First-principles data

compound; space group; system; functional; volume [Å³ per atom]; measured
KCu(HSeO3)2Cl; P2/c; -; r2SCAN+U; 14.6; -
C18H8N4O2; No. 12; at 2 GPa; rVV10; 8.8; C18H8N4O2 (C2/m) at ambient pressure: volume 10.04 Å³/atom (296 K, diffraction)
Ho4Te3S4; No. 12; -; r2SCAN+rVV10; 26.9; -
LuWC2; Fd-3m; -; DFT-r2SCAN; 11.8; -